Computed values

DFT (r2SCAN) run on Sr2CaNi7B2 (space group R-3m, rhombohedral) finished: shortest Ni–B bond length = 1.99 Å, minimum Ni–Ni interatomic distance = 2.50 Å, shortest Ca–Ni bond length = 2.92 Å, shortest Sr–Ni bond length = 3.03 Å
DFT (r2SCAN) run on InTlF6 (space group R-3), on the lattice of InRhF6 (remark: doubtful) finished: harmonic average of the effective mass of holes over crystal directions = 1.868 mₑ
DFT (r2SCAN) run on B1 yttrium monotelluride finished: atomic volume = 29.3 Å^3/atom; vs experiment: volume 28.30 Å³/atom (diffraction)
hybrid DFT (HSE06) run on Ba3Ga2TiO8 (space group P-3m1, trigonal) finished: calculated minimum vertical gap between the valence and conduction bands = 4.43 eV, calculated SOC-corrected band gap = 4.28 eV
DFT (r2SCAN) run on ScNiIn2 (space group Cmcm) finished: free-carrier plasma energy without interband screening = 3.80 eV, unscreened plasma energy (minimum over polarisation directions) = 3.19 eV, lowest bulk plasmon energy = 12.81 eV, Q_LSP (−ε′/ε″) at 633 nm = 0.01, solar absorptivity of the opaque material = 45 %, luminous transmittance T_lum for a 10 nm thin film = 28 %
DFT (r2SCAN) run on CaTaAsO6 (space group P-31c, trigonal), at T = 300 K finished: lattice thermal conductivity (κl) along [100] = 7.0 W m-1 K-1, lattice thermal conductivity along the b axis = 7.0 W m-1 K-1, κ_lat (c axis) = 3.5 W m-1 K-1
hybrid DFT (HSE06) run on Ba2Bi2O5 (space group P21/c, monoclinic) finished: high-frequency dielectric constant ε∞ = 4.53, refractive index (RI) = 2.13, n_max − n_min = 0.174, R (below Eg) = 0.130, electronic polarizability volume = 21.9 Å³ per formula unit
DFT (r2SCAN) run on iron monosilicide (space group Pm-3m, cubic), biaxially strained by +2% in the (111) plane (remark: without LO-TO splitting) finished: highest-frequency Γ mode without LO–TO splitting = 377 cm-1; vs experiment: unstrained FeSi (cubic, P213): highest zone-centre phonon 466 cm⁻¹ (single crystal, 20 K, infrared reflectivity with Kramers-Kronig analysis)
r²SCAN+U run on Rb2NaPu3O12 (space group R-3m) finished: VBM offset between the two spin channels = 0.09 eV, CBM offset between the two spin channels = 0.05 eV
mBJ run on rhombohedral KNbO3 (space group R3m), +0.75% uniaxial strain along [1-100] (remark: doubtful: the cells may differ in a second way, such as a distortion that only some of them made, so their differences needn't come from the stated change) finished: calculated min. direct gap = 3.956 eV
r²SCAN with HSE06 band edges run on a-HfO2–largely disordered Ti3Ca interface (remark: a learned potential made the glass; doubtful) finished: p-type barrier height = 4.557 eV
DFT (r2SCAN) run on hafnium titanate (space group P1, triclinic) finished: conduction-band effective mass 5° off the bc-plane normal = 2.8 mₑ, me* at 5° from b = 36 mₑ